r²SCAN+rVV10 run on GaAs in P4_2/mnm finished: atomic volume = 24 Å^3/atom; vs experiment: GaAs (F-43m): volume = 22.59 Å³/atom (diffraction)
r2SCAN run on Sc2AgZn in Cmcm finished: single-crystal elastic constant C44 = 24.4 GPa, single-crystal elastic constant C55 = 58.9 GPa, single-crystal elastic constant C66 = 52.5 GPa
r2SCAN run on NiPtZn in Cm finished: average partial charge on nickel by Bader partitioning = 0.17 e, average partial charge on platinum by Bader partitioning = -0.74 e, average partial charge on zinc by Bader partitioning = 0.57 e
PBEsol+DMFT run on HfRhCoGa in F-43m, [110]–[001] shear strain: +1.2% finished: largest lasting magnetic moment of any d shell in the paramagnetic regime = 0.573 μB, largest instantaneous d-shell magnetic moment = 1.483 μB, effective mass enhancement = 1.760
rev-vdW-DF2 run on WMoS4 in Pmma finished: D_calc = 6.28 g/cc, energy relative to competing phases = -2 meV atom⁻¹
r²SCAN+rVV10 run on Fm-3m Au(110) on Fm-3m SrF2(110), fit 4 (remark: this method failed a lab check: work of separation) finished: W_sep = 0.477 J m⁻²
r2SCAN run on Sr3Cu4 in Cmcm finished: free-carrier plasma energy without interband screening = 2.94 eV, minimum Drude plasma frequency over polarization directions = 2.15 eV, lowest bulk plasmon energy = 6.94 eV, −Re(ε)/Im(ε) at a wavelength of 633 nm = 0.79, percentage of solar radiation absorbed by an opaque slab = 35 %, luminous transmittance T_lum for a 10 nm thin film = 40 %
HSE06 run on Ni2MnV3(PO4)6 in P1 finished: magnitude of the largest Mn magnetic moment within atomic spheres = 3.29 μB, magnitude of the largest Ni magnetic moment within atomic spheres = 1.77 μB, magnitude of the largest V magnetic moment within atomic spheres = 1.50 μB